Simulation summary

Sn2Te3 in Pnma by HSE06 → theoretical band gap 0.00 eV
calcium thorium niobium oxide (CaThNb$_2$O$_8$) in #82 by r²SCAN → theoretical band gap 4.46 eV
La-Mg-Pd compound LaMg$_2$Pd in #63 by r²SCAN → theoretical band gap 0.00 eV
barite-type barium chromate by r²SCAN0 → theoretical band gap 5.62 eV; vs experiment: band gap 2.63 eV (powder, UV-visible diffuse reflectance)
platinum tin silicide (Pt$_5$SnSi) in #123 by HSE06 → theoretical band gap 0.00 eV
α-Rb2Te in Pnma by HSE06 → theoretical band gap 2.53 eV; vs experiment: Rb2Te (phase not stated): band gap 3.3 eV
Ti-Nb-Rh compound Ti$_2$NbRh$_3$ in #123 by vdW-DF3-opt1 → theoretical band gap 0.00 eV
As$_2$Te$_{0.333}$Se$_{2.667}$ in #12, random alloy by HSE06 → theoretical band gap 1.00 eV
rubidium lead manganese bromide (RbPbMn$_2$Br$_8$) in #147 by HSE06 → theoretical band gap 0.16 eV
Cu$_3$(P$_2$O$_7$)$_2$ in #14 by HSE06 → theoretical band gap 0.26 eV
BaMnCoP2 in I-4m2 by HSE06 → theoretical band gap 0.00 eV
B$_4$SbAsP$_2$ in #6, sheared by +4.5% between the [010] and [001] axes by HSE06 → theoretical band gap 0.89 eV
lithium indium thorium bromide (LiInThBr$_6$) in #163 by HSE06 → theoretical band gap 3.55 eV
bismuth arsenate in #60 by r²SCAN → theoretical band gap 3.52 eV
KNaMnH6 in P42/mmc by PBEsol → theoretical band gap 1.84 eV
LaScGa2 in Fm-3m by LDA → theoretical band gap 0.00 eV
C$_2$H$_{12}$B$_2$N$_2$ in #14, external pressure of 4 GPa by HSE06+D3 → theoretical band gap 7.63 eV
lithium manganese fluoride (LiMnF$_3$) in #9 by r²SCAN+U → theoretical band gap 4.29 eV
CrSiPO in #129 by HSE06 → theoretical band gap 0.00 eV
barium chromium molybdenum oxide (Ba$_2$CrMoO$_6$) in #139 by GW (G0W0@HSE06) → theoretical band gap 1.63 eV
cesium potassium zinc chloride (CsK$_3$Zn$_4$Cl$_{12}$) in #155 by r²SCAN+rVV10 → theoretical band gap 5.07 eV
Sc-Ti compound ScTi in #187, 3/3 SL by r²SCAN → theoretical band gap 0.00 eV
Ca$_3$YNP$_2$ in #71, +1.5% [001] uniaxial strain by QSGW → theoretical band gap 1.88 eV
BaWF5 in C2/c by HSE06 → theoretical band gap 3.06 eV
ordered RuGe$_{0.25}$Si$_{0.75}$ in #146 by HSE06 → theoretical band gap 0.70 eV
barium bismuth niobium oxide (Ba$_2$BiNbO$_6$) in #148, +2% biaxial (0001) strain at constant perpendicular cell length by r²SCAN → theoretical band gap 2.54 eV; vs experiment: Ba2BiNbO6 (double perovskite, R-3): band gap 2.8 eV (film, 300 K, UV-vis-NIR absorption)
WAlO4 in Cmmm, +1% biaxial strain in the (001) plane by LDA → theoretical band gap 0.00 eV
GaAlAsP in #160 by r²SCAN+rVV10 → theoretical band gap 1.67 eV
Li2Cu2NpSe4 in C2/m by HSE06 → theoretical band gap 1.20 eV
hexagonal InGaO3 in P63/mmc by optB88-vdW → theoretical band gap 1.60 eV; vs experiment: InGaO3 (β-Ga2O3 type, C2/m): band gap 3.3 eV (approximate)
In1.25Ga0.75O3 in R-3c, random alloy by HSE06 → theoretical band gap 3.08 eV
SrRuSb in P4/nmm by r²SCAN+rVV10 → theoretical band gap 0.00 eV